| formula | symmetry | case | theory | result | lab value |
|---|---|---|---|---|---|
| rhombohedral ordered AlAs0.25Sb0.75 | R3m, No. 160 | (0001) biaxial strain, ε = +3% | DFT-PBEsol | volume 28.8 Å³ per atom | - |
| Ta2AlC MAX phase | P63/mmc | - | DFT-r2SCAN | energy of formation -0.59 eV per atom | - |
| orthorhombic Si2P2O | Cmc21, No. 36 | - | DFT-PBEsol | hole mass (harmonic mean over directions) 0.693 m_e; shear modulus (Hill average) 36.72 GPa; Young's modulus (Hill average) 81.87 GPa; Poisson's ratio (Hill average) 0.115; longitudinal speed of sound in a polycrystal 5.840 km/s | - |
| tetragonal tantalum dioxyfluoride (TaO2F) | P4/mmm, No. 123 | - | DFT-HSE06 | energy of formation -3.00 eV per atom | - |
| orthorhombic KBiTi2O6 | Pmma, No. 51 | - | DFT-r2SCAN | density 5.61 g/cm³; cohesive energy 5.63 eV/atom | K0.5Bi0.5TiO3 (alloy, tetragonal, P4mm): density = 5.77 g/cm³ (ceramic, 298 K, X-ray density, powder XRD Rietveld) |
| hcp Re | P63/mmc | +1.5% biaxial strain in the (10-10) plane | DFT-PBEsol | lowest optical phonon at the zone centre (negative if imaginary) 66.01 cm⁻¹; electron-phonon coupling constant λ 0.773; electrons' mean free path at 300 K 5.020 nm | unstrained Re (P63/mmc): electron–phonon coupling constant = 0.46 (by McMillan's formula) |
| monoclinic germanium phosphide (GeP) | C2/m, No. 12 | ultrathin sheet, number of layers: 1 | MACE-MPA-0+D3(BJ) (machine-learned potential) | cleavage energy 0.59 J/m² | - |
| D022 TaNi3 | I4/mmm | - | revTPSS | density of states within about 0.2 eV of the Fermi level 0.374 states/eV per atom; mean Fermi velocity 4.397 10⁵ m/s | - |
| Ge:Ga ([Ga] = 10^19.75 cm⁻³) grown at 800 °C | - | - | HSE (25% exact exchange in Si, 33% in Ge) defect energies with mass action | log10 of the holes per cm³ 19.75; supersaturation -0.554 eV | - |
| hexagonal TiCuGa | P-6m2, No. 187 | - | DFT-r2SCAN | density 6.97 g/cm³; energy above competing phases 8 meV/atom; cohesive energy 4.18 eV/atom; states at Fermi level 0.62 per eV per atom | - |
| orthorhombic LaIr2Ge7 | Cmmm, No. 65 | - | r²SCAN, harmonic | lowest optical phonon at Γ (negative if imaginary) by r2SCAN 25 cm⁻¹; highest phonon at Γ without the LO shift by r2SCAN 286 cm⁻¹; lowest phonon among the waves that double the cell (negative if imaginary) by r2SCAN -57 cm⁻¹; most imaginary phonon (negative, or 0 if there is none) by r2SCAN -57 cm⁻¹; top of the phonon spectrum by r2SCAN 286 cm⁻¹ | - |
| tetragonal Sr2NbO4 | I4/mmm, No. 139 | - | DFT-r2SCAN | energy of formation -3.04 eV per atom | - |
| cubic ordered Na0.75Li0.25I | Pm-3m, No. 221 | - | DFT-PBEsol | bulk modulus 18 GPa | - |
| cubic NaLiSe | F-43m, No. 216 | - | DFT-r2SCAN | volume 22.5 Å³ per atom | - |
| cubic Cs2AgCoBr6 | Fm-3m, No. 225 | - | r²SCAN+rVV10 | largest atomic moment 2.25 μB; magnetisation 0.00 T; size of the spin polarisation at Fermi level 0.0 %; lead of parallel spins over the best other order -210.9 meV per magnetic atom | - |
| orthorhombic K3TaS4 | Cmc21, No. 36 | - | DFT-PBE | energy of formation -1.28 eV per atom | - |
| tetragonal Pr2Ti2O3Se2 | I4/mmm, No. 139 | - | DFT-r2SCAN | density 6.19 g/cm³; energy above competing phases 115 meV/atom; states at Fermi level 0.18 per eV per atom | - |
| KLaHf2O6 | Pmm2 | - | GW (G₀W₀@PBE) | computed band gap 5.41 eV | - |
| xenotime-type lutetium phosphate | - | under 12 GPa pressure | PET-OMAD-S (machine-learned potential) | volume 10.8 Å³ per atom | LuPO4 (I41/amd) at ambient pressure: volume = 11.44 Å³/atom (298 K, diffraction) |
| Si: silicon with 2 C added and 4 Si removed, in charge state −2, structure 126a18 | - | - | DFT-r2SCAN | energy from the start -0.84 eV | - |
| NaMgAs | P4/nmm | -2% biaxial strain in the (001) plane | PET-OMat-S (machine-learned potential) | volume 22.8 Å³ per atom | unstrained NaMgAs (P4/nmm): volume = 23.26 Å³/atom (diffraction) |
| breithauptite (NiSb) | P63/mmc | at 10 GPa | DFT-PBEsol | resistivity times mean free path, ρλ (along c) 10.33 10⁻¹⁶ Ω m² | - |
| orthorhombic BaPd3Ga2 | Imma, No. 74 | non-spin-polarized | DFT-r2SCAN | volume 19.2 Å³ per atom | - |
| GaAlN2 | P3m1 | +0.8% biaxial strain in the (0001) plane | revPBE+D3(BJ) | computed smallest direct gap 2.820 eV | - |